Calculated properties

Sc-Mg-Zr compound Sc2MgZr in P4mm, No. 99 by r²SCAN -> calculated band gap 0.0 eV
Pb2HfSnO6 (lead hafnium tin oxide) in P4/mmm, No. 123 by GGA-PBEsol -> calculated band gap 2.4 eV
CeNiSn3 in Cmmm by r²SCAN -> calculated band gap 0.0 eV
Ba4Co6F19 (barium cobalt fluoride) in C2, No. 5 by HSE -> calculated band gap 2.0 eV
hcp Co, (0001)-oriented surface, 9.9 Å film by HSE -> calculated band gap 0.0 eV [lab value: bulk Co (P63/mmc): band gap = 0 eV (a metal, no gap)]
wurtsalt ZrZnN2 by HSE -> calculated band gap 3.2 eV
Hf0.257Zr0.743S2 in P-3m1, random alloy by HSE -> calculated band gap 1.7 eV
Er2NiAs2 (erbium nickel arsenide) in P6_3/mmc, No. 194 by r²SCAN (remark: 4f levels left out) -> calculated band gap 0.0 eV